Calculated properties

According to PET-OMAD-S (machine-learned potential), Ga2InSb3 (I-4m2) has a lowest optical phonon at the zone centre (negative if imaginary) of 41.37 cm⁻¹, a mean linear thermal expansion coefficient at 300 K of 6.268 10⁻⁶/K, a mean Grüneisen parameter at 300 K of 0.645, a heat capacity at constant pressure at 300 K of 144.42 J/(mol K) and an entropy at 298.15 K of 247.80 J/(mol K).
At the DFT-LDA level, hexagonal close-packed Ru (at 4.5 GPa) shows a lowest optical phonon at the zone centre (negative if imaginary) of 202.3 cm⁻¹, a mean linear thermal expansion coefficient at 300 K of 5.151 10⁻⁶/K, a thermal expansion coefficient across the c axis at 300 K of 4.644 10⁻⁶/K, a thermal expansion coefficient along the c axis at 300 K of 6.163 10⁻⁶/K, a mean Grüneisen parameter at 300 K of 2.027 and a heat capacity at constant pressure at 300 K of 23.58 J/(mol K). Measurements on Ru (hcp, P63/mmc) at ambient pressure find a linear thermal expansion coefficient of 6.4 10⁻⁶/K, a linear thermal expansion coefficient of 6.7 10⁻⁶/K (in the basal plane, 300 K) and a heat capacity of 24.2 J/(mol K) (293 K). Measurements on Ru (hexagonal, P63/mmc) at ambient pressure find a linear thermal expansion coefficient of 8.8 10⁻⁶/K (along c, 323 K).
At the PET-OMAD-S (machine-learned potential) level, CSi (P3m1) shows a lowest optical phonon at the zone centre (negative if imaginary) of 161.0 cm⁻¹, a mean linear thermal expansion coefficient at 300 K of 2.472 10⁻⁶/K, a thermal expansion coefficient across the c axis at 300 K of 2.199 10⁻⁶/K, a thermal expansion coefficient along the c axis at 300 K of 3.018 10⁻⁶/K, a mean Grüneisen parameter at 300 K of 0.721 and a heat capacity at constant pressure at 300 K of 27.36 J/(mol K). As measured, CSi (6H, P63mc) has a linear thermal expansion coefficient of 4.3 10⁻⁶/K (in the basal plane). As measured, CSi (phase not stated) has a linear thermal expansion coefficient of 4.5 10⁻⁶/K (abrasive grain) and a Grüneisen parameter of 0.76 (high-temperature value, thermal expansion). As measured, CSi (α, P63mc) has a heat capacity of 26.8 J/(mol K) (ceramic, sintered, 3.10 g/cm3). As measured, CSi (α, hexagonal, P63mc) has a linear thermal expansion coefficient of 4.8 10⁻⁶/K (single crystal, along c, 293 to 1073 K).
According to PET-OMAD-S (machine-learned potential), CaGaHSi (P3m1) has a lowest optical phonon at the zone centre (negative if imaginary) of 158.4 cm⁻¹, a mean linear thermal expansion coefficient at 300 K of 18.91 10⁻⁶/K, a thermal expansion coefficient across the c axis at 300 K of 5.369 10⁻⁶/K, a thermal expansion coefficient along the c axis at 300 K of 46.01 10⁻⁶/K, a mean Grüneisen parameter at 300 K of 1.539 and a heat capacity at constant pressure at 300 K of 77.36 J/(mol K).
At the GGA-PBEsol level, BeK4P2 (R-3m) shows a lowest optical phonon at the zone centre (negative if imaginary) of 54.79 cm⁻¹, a mean linear thermal expansion coefficient at 300 K of 25.52 10⁻⁶/K, a thermal expansion coefficient across the c axis at 300 K of 31.87 10⁻⁶/K, a thermal expansion coefficient along the c axis at 300 K of 12.83 10⁻⁶/K, a mean Grüneisen parameter at 300 K of 1.197 and a heat capacity at constant pressure at 300 K of 164.78 J/(mol K).
According to GGA-PBEsol, AlB2-type B2Ti has a lowest optical phonon at the zone centre (negative if imaginary) of 525.8 cm⁻¹, a mean linear thermal expansion coefficient at 300 K of 4.649 10⁻⁶/K, a thermal expansion coefficient across the c axis at 300 K of 3.498 10⁻⁶/K, a thermal expansion coefficient along the c axis at 300 K of 6.951 10⁻⁶/K, a mean Grüneisen parameter at 300 K of 1.278 and a heat capacity at constant pressure at 300 K of 43.71 J/(mol K). When it is measured, the linear thermal expansion coefficient is 7.8 10⁻⁶/K (mean coefficient), the linear thermal expansion coefficient is 6.6 10⁻⁶/K (hexagonal, in the basal plane, 298 to 1273 K), the linear thermal expansion coefficient is 8.6 10⁻⁶/K (hexagonal, along c, 298 to 1273 K) and the heat capacity is 43.8 J/(mol K).
At the PET-OMAD-S (machine-learned potential) level, B20 AlPt (at 2.5 GPa) shows a lowest optical phonon at the zone centre (negative if imaginary) of 93.65 cm⁻¹, a mean linear thermal expansion coefficient at 300 K of 9.843 10⁻⁶/K, a mean Grüneisen parameter at 300 K of 2.180, a heat capacity at constant pressure at 300 K of 46.26 J/(mol K) and an entropy at 298.15 K of 61.62 J/(mol K).
According to PET-OMAD-S (machine-learned potential), CaSe (P63/mmc) has a lowest optical phonon at the zone centre (negative if imaginary) of 82.83 cm⁻¹, a mean linear thermal expansion coefficient at 300 K of 12.95 10⁻⁶/K, a thermal expansion coefficient across the c axis at 300 K of 12.52 10⁻⁶/K, a thermal expansion coefficient along the c axis at 300 K of 13.80 10⁻⁶/K, a mean Grüneisen parameter at 300 K of 1.174 and a heat capacity at constant pressure at 300 K of 48.20 J/(mol K). Measurements on CaSe (B1, Fm-3m) find a heat capacity of 48.1 J/(mol K) (298.15 K).
According to GGA-PBEsol, MgSe2TeZn2 (P3m1) has a lowest optical phonon at the zone centre (negative if imaginary) of 36.37 cm⁻¹, a mean linear thermal expansion coefficient at 300 K of 6.417 10⁻⁶/K, a mean Grüneisen parameter at 300 K of 0.665, a heat capacity at constant pressure at 300 K of 142.08 J/(mol K) and an entropy at 298.15 K of 223.26 J/(mol K).
According to GGA-PBEsol, LuBi2O4Br (P4/mmm) has a lowest optical phonon at the zone centre (negative if imaginary) of 58.60 cm⁻¹, a mean linear thermal expansion coefficient at 300 K of 14.46 10⁻⁶/K, a mean Grüneisen parameter at 300 K of 1.383, a heat capacity at constant pressure at 300 K of 174.48 J/(mol K) and an entropy at 298.15 K of 229.60 J/(mol K).
According to GGA-PBEsol, CdS3Zn2 (I-4m2) has a lowest optical phonon at the zone centre (negative if imaginary) of 60.48 cm⁻¹, a mean linear thermal expansion coefficient at 300 K of 5.977 10⁻⁶/K, a mean Grüneisen parameter at 300 K of 0.716, a heat capacity at constant pressure at 300 K of 136.98 J/(mol K) and an entropy at 298.15 K of 190.44 J/(mol K).
According to GGA-PBEsol, half-Heusler BiMgNi has a lowest optical phonon at the zone centre (negative if imaginary) of 157.2 cm⁻¹, a mean linear thermal expansion coefficient at 300 K of 14.93 10⁻⁶/K, a mean Grüneisen parameter at 300 K of 1.688, a heat capacity at constant pressure at 300 K of 73.65 J/(mol K) and an entropy at 298.15 K of 108.15 J/(mol K).
At the GGA-PBEsol level, hcp Sc (P63/mmc) (at 6 GPa) shows a lowest optical phonon at the zone centre (negative if imaginary) of 143.9 cm⁻¹, a mean linear thermal expansion coefficient at 300 K of 5.426 10⁻⁶/K, a mean Grüneisen parameter at 300 K of 0.658, a heat capacity at constant pressure at 300 K of 24.68 J/(mol K) and an entropy at 298.15 K of 32.30 J/(mol K). Experiment gives Sc (P63/mmc) at ambient pressure a linear thermal expansion coefficient of 10 10⁻⁶/K, a Grüneisen parameter of 1.17 and a standard entropy of 34.78 J/(mol K) (298 K). Experiment gives Sc (α, P63/mmc) at ambient pressure a heat capacity of 6.1 cal/(mol K) (298 K).
According to PET-OMAD-S (machine-learned potential), wulfenite (PbMoO4) (I41/a) has a lowest optical phonon at the zone centre (negative if imaginary) of 63.04 cm⁻¹, a mean linear thermal expansion coefficient at 300 K of 16.37 10⁻⁶/K, a mean Grüneisen parameter at 300 K of 1.516, a heat capacity at constant pressure at 300 K of 121.50 J/(mol K) and an entropy at 298.15 K of 162.90 J/(mol K). Experiment gives it a linear thermal expansion coefficient of 18.7 10⁻⁶/K (powder, 298 to 1173 K, high-temperature X-ray diffraction), a Grüneisen parameter of 1.393 (298 K, Hill average from single-crystal elastic constants, ultrasonic pulse), a heat capacity of 119 J/(mol K) (298.15 K, adiabatic calorimetry) and a standard entropy of 166.1 J/(mol K) (wulfenite, 298 K).
According to PET-OMAD-S (machine-learned potential), TlBiTe2 (R-3m) has a lowest optical phonon at the zone centre (negative if imaginary) of 48.61 cm⁻¹, a mean linear thermal expansion coefficient at 300 K of 19.20 10⁻⁶/K, a mean Grüneisen parameter at 300 K of 1.460, a heat capacity at constant pressure at 300 K of 101.20 J/(mol K) and an entropy at 298.15 K of 220.12 J/(mol K).
According to GGA-PBEsol, 2H-AlN (at 10 GPa) has a lowest optical phonon at the zone centre (negative if imaginary) of 235.0 cm⁻¹, a mean linear thermal expansion coefficient at 300 K of 2.147 10⁻⁶/K, a thermal expansion coefficient across the c axis at 300 K of 2.457 10⁻⁶/K, a thermal expansion coefficient along the c axis at 300 K of 1.529 10⁻⁶/K, a mean Grüneisen parameter at 300 K of 0.634 and a heat capacity at constant pressure at 300 K of 29.28 J/(mol K). In the lab, AlN (P63mc) at ambient pressure shows a linear thermal expansion coefficient of 4.4 10⁻⁶/K (ceramic, approximate), a linear thermal expansion coefficient of 3.042 10⁻⁶/K (in the basal plane, 300 K, handbook value) and a heat capacity of 30.2 J/(mol K) (300 K, tabulated as constant-volume specific heat). In the lab, AlN (hexagonal, P63mc) at ambient pressure shows a linear thermal expansion coefficient of 4.15 10⁻⁶/K (along c).